Computed values

Calculations on Zr2TiAl [Fm-3m] with r2SCAN yield an isochoric heat capacity (50 K) of 26.4 J/(mol K), an isochoric heat capacity (100 K) of 61.6 J/(mol K), an isochoric heat capacity (200 K) of 86.8 J/(mol K), an isochoric heat capacity (298 K) of 93.6 J/(mol K), an isochoric heat capacity (600 K) of 98.0 J/(mol K) and an isochoric heat capacity (1000 K) of 99.2 J/(mol K).

Calculations on amorphous Al55Hf18La16Ti11 oxide with r2SCAN+rVV10 (remark: a learned potential made the glass) yield a vibrational entropy at 300 K of 2.04 k_B per atom and a zero-point energy of 78.2 meV/atom.

Calculations on ReKOBr₄ [C2/m, #12] with r2SCAN+rVV10 yield an energy above hull of 18 meV/atom, a cohesive energy of 3.67 eV/atom, a states at Fermi level of 0.07 per eV per atom, an unenhanced Sommerfeld coefficient of 1.12 mJ/(mol K²), a density of 5.18 g/cm³ and a formation energy with spin-orbit coupling of -1.132 eV/atom.

Calculations on Nb₆TaGe [R3̄m, #166] with r2SCAN yield an energy above hull of 91 meV/atom, a cohesive energy of 6.41 eV/atom, a states at Fermi level of 0.76 per eV per atom, an unenhanced Sommerfeld coefficient of 14.32 mJ/(mol K²), a density of 9.56 g/cm³ and a formation energy with spin-orbit coupling of -0.104 eV/atom.

Calculations on Ga₂Pd₂ScLa [P3̄m1, #164] with PBEsol+DMFT yield an electronic heat capacity coefficient γ of 11.802 mJ/(mol K²).

With PET-OMAD-S (machine-learned potential), we obtain for defect chalcopyrite zinc gallium selenide (ZnGa2Se4) [I4̄, #82] a mean linear thermal expansion coefficient at 300 K of 10.66 10⁻⁶/K, a mean Grüneisen parameter at 300 K of 0.784, a heat capacity at constant pressure at 300 K of 166.53 J/(mol K) and an entropy at 298.15 K of 254.66 J/(mol K). When ZnGa2Se4 (phase not stated) is measured, the heat capacity is 166.6 J/(mol K) (300 K, smoothed values).

With r2SCAN, we obtain for HfZrTiNi4As4 [Pm] an energy above hull of 14 meV/atom, a cohesive energy of 5.06 eV/atom, a states at Fermi level of 0.18 per eV per atom, an unenhanced Sommerfeld coefficient of 4.6 mJ/(mol K²), a density of 8.35 g/cm³ and a formation energy with spin-orbit coupling of -0.805 eV/atom.

With PBEsol+DMFT, we obtain for Cu3Au-type Ni₃Sn an electronic heat capacity coefficient γ of 9.204 mJ/(mol K²). As measured, Ni3Sn (P63/mmc) has a Sommerfeld coefficient of 9 mJ/(mol K²) (from the heat capacity, on a polycrystal).

Calculations on Chevrel-phase Mo₆CeSe₈ with r2SCAN yield an energy above hull of 0.0 meV/atom, a cohesive energy of 4.74 eV/atom, a states at Fermi level of 0.52 per eV per atom, an unenhanced Sommerfeld coefficient of 18.4 mJ/(mol K²) and a density of 7.07 g/cm³.

Calculations on Ca2Zn4GaAl3 [P-4m2] with r2SCAN yield an energy above hull of 59 meV/atom, a cohesive energy of 2.67 eV/atom, a states at Fermi level of 0.34 per eV per atom, an unenhanced Sommerfeld coefficient of 8.1 mJ/(mol K²) and a density of 4.28 g/cm³.

With r2SCAN, we obtain for Au₅Sn with 2/20 substitution of Au atoms by Fe and 2/4 substitution of Sn atoms by Zn a volume change on forming from the elements of -1.43 %, a heat of formation of -0.0178 eV/atom and an energy above competing phases of 0.064 eV/atom.

Calculations on Co₃Mn [Fm3̄m, #225] with r2SCAN yield an energy above hull of 18 meV/atom, a cohesive energy of 4.45 eV/atom, a states at Fermi level of 0.65 per eV per atom, an unenhanced Sommerfeld coefficient of 6.16 mJ/(mol K²) and a density of 8.36 g/cm³.

With r2SCAN, we obtain for α-calcium zinc phosphate (CaZn2(PO4)2) an isochoric heat capacity (50 K) of 40 J/(mol K), an isochoric heat capacity (100 K) of 100 J/(mol K), an isochoric heat capacity (200 K) of 176 J/(mol K), an isochoric heat capacity (298 K) of 220 J/(mol K), an isochoric heat capacity (600 K) of 283 J/(mol K) and an isochoric heat capacity (1000 K) of 308 J/(mol K).

With r2SCAN, we obtain for AuSn4 with Pb on 3 of 16 Sn sites a volume change on forming from the elements of 0.646 %, a heat of formation of -0.0674 eV/atom and an energy above competing phases of 0.035 eV/atom.

With self-consistent phonons (a learned potential corrected by r2SCAN+rVV10, on DFT's structure as the potential relaxed it when warm), we obtain for cadmium diarsenide (CdAs₂) [I4₁22, #98] (temperature: 300) a vibrational free energy at 300 K by SCPH in a potential corrected to r2SCAN of -39.7 meV per atom, a vibrational entropy at 300 K by SCPH in a potential corrected to r2SCAN of 117.0 J/(mol K), a temperature from which it is stable by SCPH in a potential corrected to r2SCAN of 0.0 K and an anharmonicity σ, without zero-point motion, at 300 K by SCPH in a potential corrected to r2SCAN of 0.22.

Calculations on the (0001) hexagonal InNi₃ surface (10.4 Å thick film) with PBEsol+DMFT yield an electronic heat capacity coefficient γ of 39.008 mJ/(mol K²).